Task: estimate the r²SCAN result for orthorhombic Zr5Ge2Bi2 (Cmce).
Answer: elastic stiffness constant C11 164 GPa, elastic stiffness constant C12 80.5 GPa, elastic stiffness constant C13 72.0 GPa, elastic stiffness constant C22 193 GPa, elastic stiffness constant C23 44.9 GPa and elastic stiffness constant C33 191 GPa

Q: What does r²SCAN give for D023 ZrAl3 (I4/mmm)?
A: The elastic stiffness constant C11 is 223 GPa, the elastic stiffness constant C12 is 69.6 GPa, the elastic stiffness constant C13 is 47.7 GPa, the elastic stiffness constant C33 is 219 GPa, the elastic stiffness constant C44 is 91.1 GPa and the elastic stiffness constant C66 is 110 GPa.
Experimentally, it has a C11 of 208.8 GPa (295 K), a C12 of 70.5 GPa (295 K), a C13 of 49.1 GPa (295 K), a C33 of 208.3 GPa (295 K), a C44 of 87.2 GPa (295 K) and a C66 of 102.2 GPa (295 K).

Q: What does r²SCAN give for rhombohedral Ba6RhAgAu2 (R3)?
A: The elastic stiffness constant C15 is 1.8 GPa.

Task: estimate the r2SCAN+U result for rhombohedral AgNiF6 (R-3).
Answer: elastic stiffness constant C11 62.7 GPa, elastic stiffness constant C12 3.5 GPa, elastic stiffness constant C13 35.6 GPa, elastic stiffness constant C33 93.2 GPa, elastic stiffness constant C44 46.0 GPa and elastic stiffness constant C14 -20.6 GPa

Task: estimate the r²SCAN result for BaAu3Ga (P4/nmm).
Answer: elastic stiffness constant C11 84.8 GPa, elastic stiffness constant C12 55.6 GPa, elastic stiffness constant C13 68.3 GPa, elastic stiffness constant C33 106 GPa, elastic stiffness constant C44 27.8 GPa and elastic stiffness constant C66 41.8 GPa

Q: What does r2SCAN+rVV10 give for triclinic PdC10N2H10Cl2 (P-1)?
A: The elastic stiffness constant C44 is 3.7 GPa, the elastic stiffness constant C55 is 9.2 GPa, the elastic stiffness constant C66 is 8.4 GPa, the elastic stiffness constant C14 is -0.1 GPa, the elastic stiffness constant C15 is 0.8 GPa and the elastic stiffness constant C16 is -4.8 GPa.

Task: estimate the r²SCAN result for monoclinic BaBi2F8 (C2/m) (remark: elastically unstable).
Answer: elastic stiffness constant C46 6.0 GPa

Q: What does r²SCAN give for tetragonal Sc3CoRu2 (P4/mmm)?
A: The elastic stiffness constant C11 is 240 GPa, the elastic stiffness constant C12 is 75.6 GPa, the elastic stiffness constant C13 is 76.6 GPa, the elastic stiffness constant C33 is 235 GPa, the elastic stiffness constant C44 is 45.8 GPa and the elastic stiffness constant C66 is 50.6 GPa.

Q: What does r²SCAN give for ZrGaAl (Pnma)?
A: The elastic stiffness constant C11 is 235 GPa, the elastic stiffness constant C12 is 76.7 GPa, the elastic stiffness constant C13 is 57.8 GPa, the elastic stiffness constant C22 is 211 GPa, the elastic stiffness constant C23 is 76.5 GPa and the elastic stiffness constant C33 is 208 GPa.

Q: What does r²SCAN give for monoclinic Ca4Hf4O11 (Pm)?
A: The elastic stiffness constant C11 is 263 GPa, the elastic stiffness constant C12 is 76.6 GPa, the elastic stiffness constant C13 is 113 GPa, the elastic stiffness constant C22 is 232 GPa, the elastic stiffness constant C23 is 79.8 GPa and the elastic stiffness constant C33 is 313 GPa.

Q: What does r²SCAN give for orthorhombic AlSiAs3 (Pnma)?
A: The elastic stiffness constant C11 is 168 GPa, the elastic stiffness constant C12 is 33.5 GPa, the elastic stiffness constant C13 is 48.1 GPa, the elastic stiffness constant C22 is 165 GPa, the elastic stiffness constant C23 is 30.3 GPa and the elastic stiffness constant C33 is 118 GPa.

Task: estimate the r²SCAN result for monoclinic Ni3Pt2Cu2 (C2/m).
Answer: elastic stiffness constant C46 0.7 GPa

Q: What does r²SCAN give for tetragonal Y4ScAg5 (P4/mmm)?
A: The elastic stiffness constant C11 is 107 GPa, the elastic stiffness constant C12 is 58.9 GPa, the elastic stiffness constant C13 is 58.1 GPa, the elastic stiffness constant C33 is 111 GPa, the elastic stiffness constant C44 is 34.8 GPa and the elastic stiffness constant C66 is 36.8 GPa.

Q: What does r²SCAN give for rhombohedral Sc2Mg2C (R-3m)?
A: The elastic stiffness constant C11 is 143 GPa, the elastic stiffness constant C12 is 37.5 GPa, the elastic stiffness constant C13 is 16.0 GPa, the elastic stiffness constant C33 is 117 GPa, the elastic stiffness constant C44 is 22.8 GPa and the elastic stiffness constant C14 is -15.4 GPa.

Q: What does r²SCAN give for tetragonal Sr2Rh4Sn3As (P-4m2)?
A: The elastic stiffness constant C11 is 145 GPa, the elastic stiffness constant C12 is 75.1 GPa, the elastic stiffness constant C13 is 86.3 GPa, the elastic stiffness constant C33 is 136 GPa, the elastic stiffness constant C44 is 33.7 GPa and the elastic stiffness constant C66 is 28.8 GPa.

Q: What does r²SCAN give for triclinic KBiCu2S3 (P-1)?
A: The elastic stiffness constant C24 is 0.2 GPa, the elastic stiffness constant C25 is 0.4 GPa, the elastic stiffness constant C26 is 1.4 GPa, the elastic stiffness constant C34 is 0.8 GPa, the elastic stiffness constant C35 is -1.1 GPa and the elastic stiffness constant C36 is 1.4 GPa.